Within r2SCAN meta-GGA, Nb3CuAl3Si2 [P-62m] is found to have an incompressibility of 173 GPa. PtPdSi2 [P21/m] was studied in MACE-MPA-0 (machine-learned potential), where its incompressibility equals 164 GPa. Cu5S4 [I-42m] was studied in r2SCAN meta-GGA, where its incompressibility equals 90 GPa. Within r2SCAN meta-GGA, KY(CO3)2 [C2/c] is found to have an incompressibility of 62 GPa. LaMgB5O10 [P21/c] was studied in r2SCAN meta-GGA, where its incompressibility equals 155 GPa. Ba3TiN3 [P63/m] was studied in r2SCAN meta-GGA, where its incompressibility equals 30 GPa. YCu2Ga5 [Immm] was studied in r2SCAN meta-GGA, where its incompressibility equals 94 GPa. Within r²SCAN+rVV10, Ba6RhN [C2/m] is found to have an incompressibility of 14 GPa. Co2CuGa4 [P4/mmm] was studied in r2SCAN meta-GGA, where its incompressibility equals 141 GPa. Within r2SCAN meta-GGA, SrPtGe [I41md] is found to have an incompressibility of 82 GPa. CoAs2O6 [P-31m] was studied in r²SCAN+U, where its incompressibility equals 169 GPa. La3Cu4Zn2 [C2/m] was studied in r2SCAN meta-GGA, where its incompressibility equals 64 GPa. ordered CaMg0.2Zn0.8 [P4/mmm] was studied in r2SCAN meta-GGA, where its incompressibility equals 34 GPa. As measured, MoP (WC-type hexagonal, P-6m2) has a bulk modulus of 213 GPa (powder, 300 K, high-pressure synchrotron XRD). Within r2SCAN meta-GGA, MoP [I41md] is found to have an incompressibility of 231 GPa. Within r2SCAN meta-GGA, Nb2VCr [C2] is found to have an incompressibility of 193 GPa. GaAlPBi [P3m1] was studied in GGA-PBEsol, where its incompressibility equals 57 GPa. Within r²SCAN+rVV10, NbRuTe [R-3m] is found to have an incompressibility of 57 GPa. BaSn2F10 [C2/c] was studied in r2SCAN meta-GGA, where its incompressibility equals 34 GPa. Within r²SCAN+U, K2Mn3F9 [Cmmm] is found to have an incompressibility of 83 GPa. Within r²SCAN+U, MnTi(PO4)2 [P21/m] is found to have an incompressibility of 52 GPa. NiPt4Cu [P4/mmm] was studied in r2SCAN meta-GGA, where its incompressibility equals 241 GPa. CuCr2(P2O7)2 [P21/c] was studied in r²SCAN+U, where its incompressibility equals 70 GPa. Nb5Ru [Cmmm] was studied in r2SCAN meta-GGA, where its incompressibility equals 203 GPa. TiNb2V2B6 [Cmmm] was studied in r2SCAN meta-GGA, where its incompressibility equals 272 GPa. Hf2TiNbO [P4/mmm] was studied in r2SCAN meta-GGA, where its incompressibility equals 163 GPa. Within r²SCAN+rVV10, IrPS [P213] is found to have an incompressibility of 210 GPa. Measurements on CeVO4 (I41/amd) find a bulk modulus of 125 GPa (zircon, powder, 300 K, high-pressure synchrotron XRD). tetragonal CeVO4 [I41/amd] was studied in r²SCAN, Reuss's bound, as under hydrostatic pressure, where its incompressibility equals 106 GPa. Within r2SCAN meta-GGA, Ni2Si3 [P63/mmc] is found to have an incompressibility of 173 GPa. Within r2SCAN meta-GGA, SrP7 [P21/c] is found to have an incompressibility of 42 GPa. ScSn2 [I41/amd] was studied in r2SCAN meta-GGA, where its incompressibility equals 69 GPa. Cs2SrP2O6 [R-3m] was studied in r2SCAN meta-GGA, where its incompressibility equals 62 GPa. In2SnC [P63/mmc] was studied in GGA-PBEsol, where its incompressibility equals 76 GPa.